DFT results

hybrid DFT (HSE06) gives Ge2Sb2Te5 (P3m1) a calculated bandgap energy of 0.37 eV. When Ge2Sb2Te5 (amorphous) is measured, the optical gap is 0.7 eV (optical absorption).
r²SCAN+U predicts that NiTl₃F₅ (P4/mmm) has a calculated bandgap energy of 3.10 eV.
DD-r²SCANH with spin-orbit coupling predicts that cotunnite-type ThS₂ has a calculated bandgap energy of 1.90 eV.
revPBE gives HfPbSi2O8 (Pmmm) a calculated bandgap energy of 0.20 eV.
hybrid DFT (HSE06) gives W₂CuTmO₈ (P1̄) (remark: 4f levels left out) a calculated bandgap energy of 2.46 eV.
DFT (PBE) predicts that Ru₂YSi₂ (I4/mmm) (lattice parameters set to LaRu₂Si₂ values) has a calculated bandgap energy of 0.00 eV.
DFT (LDA) gives AlIn₂AsSb₂ (I4̄m2) (remark: doubtful: the gap is so narrow that the bands may be crossed or inverted) a calculated bandgap energy of 0.10 eV.
r²SCAN+rVV10 predicts that SbOCl (Pnma) has a calculated bandgap energy of 2.59 eV.
hybrid DFT (HSE06) predicts that Mg₂BaTe₃ (Cmcm) has a calculated bandgap energy of 2.12 eV.
PBE+D3 predicts that Cd4S3Se (Cm) has a calculated bandgap energy of 1.10 eV.
DFT (r2SCAN) gives ZnNdSbO (P4/nmm) (remark: 4f levels left out) a calculated bandgap energy of 0.45 eV.
DFT (PBEsol) gives Nb₂WCN₂ (P6̄m2) a calculated bandgap energy of 0.00 eV.
hybrid DFT (HSE06) predicts that BaN₆ (C2/m) has a calculated bandgap energy of 4.95 eV.
r²SCAN+D3(BJ) predicts that a 2D sheet of PtHfS₂Se₂ (Pm) (layer count 2) has a calculated bandgap energy of 0.53 eV.
GW (G0W0@PBE) gives sphalerite-type CdTe (biaxially strained by +1.5% in the (001) plane) a calculated bandgap energy of 1.27 eV. As measured, unstrained CdTe (F-43m) has a band gap of 1.45 eV (298 K).
PBE+D3 gives zinc-blende ZnS (F-43m) (-1% uniaxial strain along [110]) a calculated bandgap energy of 2.40 eV. Experiment gives unstrained ZnS (β, F-43m) a band gap of 3.6 eV (0 K).
LAK gives GaYN₂ (P4̄m2) a calculated bandgap energy of 1.06 eV.
r²SCAN+D4 gives In3Al2P5 (I-4m2) (-2% biaxial strain in the (001) plane) a calculated bandgap energy of 1.69 eV. In experiments on In3Al2P5 (alloy, P63mc), the band gap is 2.23 eV (nanostructure, 300 K, photoluminescence).
optB88-vdW predicts that BaTe (Fm3̄m) (lattice parameters set to PbTe values) has a calculated bandgap energy of 1.44 eV.
DFT (PBEsol) predicts that Tl₄Pt (Im3̄m) has a calculated bandgap energy of 0.00 eV.
DFT (r2SCAN) gives hcp Cd (P63/mmc) (+0.8% uniaxial strain along [0001]) a calculated bandgap energy of 0.00 eV. Experiment gives unstrained Cd (P63/mmc) a band gap of 0 eV (a metal, no gap).
hybrid DFT (HSE06) gives Cs₅S₂Cl (P2₁2₁2₁) a calculated bandgap energy of 3.13 eV.
HSEsol predicts that LiNaSi₂ (Imm2) (under 3 GPa pressure) has a calculated bandgap energy of 0.00 eV.
DFT (r2SCAN) gives Cs3AuO (Pm-3m) a calculated bandgap energy of 0.00 eV.
hybrid DFT (HSE06) predicts that CaTiN2 (P4/nmm) has a calculated bandgap energy of 1.98 eV.
hybrid DFT (HSE06) gives ZnBr2O4 (I-42d) a calculated bandgap energy of 3.43 eV.
hybrid DFT (HSE06) gives OsP4 (C2/m) a calculated bandgap energy of 0.00 eV. When OsP4 (r, CdP4 type, P21/c) is measured, the band gap is 0.4 eV (powder, 300 to 500 K, thermal gap, twice the resistivity activation energy, resistivity vs temperature).
vdW-DF predicts that the (111) face of ZnAg₃ (Pm3̄m) (film 9.2 angstroms in thickness) has a calculated bandgap energy of 0.00 eV.
DFT (r2SCAN) predicts that Hf5Ni4Rh2As6 (Cm) has a calculated bandgap energy of 0.57 eV.
DFT (PBEsol) predicts that MnZn3 (P4/mmm) (+1.6% biaxial strain in the (001) plane) has a calculated bandgap energy of 0.00 eV.
GW (G0W0@r²SCAN) gives SiH₂ (Cmcm) (start: r²SCAN) a calculated bandgap energy of 4.92 eV.
DFT (r2SCAN) predicts that SrThO₆ (Pm3̄) has a calculated bandgap energy of 3.08 eV.